Calculations on GeSi9 (space group I-4m2) (temperature: 300) with self-consistent phonons (a learned potential corrected by r2SCAN, on DFT's structure as the potential relaxed it when warm) yield a lowest static frequency in the superlattice at 300 K by SCPH in a potential corrected to r2SCAN of 33 cm⁻¹, a static frequency of the softest mode that doubles the cell at 300 K by SCPH in a potential corrected to r2SCAN of 58 cm⁻¹, a static frequency of the lowest optical mode at Γ at 300 K by SCPH in a potential corrected to r2SCAN of 98 cm⁻¹, a static frequency of the lowest optical mode at Γ, if it's polar, at 300 K by SCPH in a potential corrected to r2SCAN of 98 cm⁻¹, an anharmonicity σ at 300 K by SCPH in a potential corrected to r2SCAN of 0.15 and a volume at 300 K by SCPH in a potential corrected to r2SCAN of 20.51 Å³ per atom.

With self-consistent phonons (a learned potential corrected by r2SCAN, on DFT's structure as the potential relaxed it when warm), we obtain for antiperovskite Ca<sub>3</sub>SnO (space group Pm-3m, no. 221) (temperature: 300) a lowest static frequency in the superlattice at 300 K by SCPH in a potential corrected to r2SCAN of 59 cm⁻¹, a static frequency of the softest mode that doubles the cell at 300 K by SCPH in a potential corrected to r2SCAN of 74 cm⁻¹, a static frequency of the lowest optical mode at Γ at 300 K by SCPH in a potential corrected to r2SCAN of 122 cm⁻¹, a static frequency of the lowest optical mode at Γ, if it's polar, at 300 K by SCPH in a potential corrected to r2SCAN of 122 cm⁻¹, an anharmonicity σ at 300 K by SCPH in a potential corrected to r2SCAN of 0.20 and a volume at 300 K by SCPH in a potential corrected to r2SCAN of 22.69 Å³ per atom. Measurements on it find a volume of 22.59 Å³/atom (diffraction).